Reported measurements

- Rb2MnCl6 (K2PtCl6 type, Fm-3m, 36 atoms per cell, X-ray powder diffraction): cell volume V (measured) 947 Å³, or 26.30 Å³ per atom
- BaBeF4 (Pnma, 24 atoms per cell, laboratory powder X-ray diffraction): cell volume V (measured) 332.7 Å³, or 13.86 Å³ per atom
- UIr2 (MgCu2 type (C15), Fd-3m, 24 atoms per cell, 293 K, X-ray powder diffraction): cell volume V (measured) 423.4 Å³, or 17.64 Å³ per atom
- PI3 (P63, Z = 2): cell volume V (measured) 326.2 Å³, or 40.78 Å³ per atom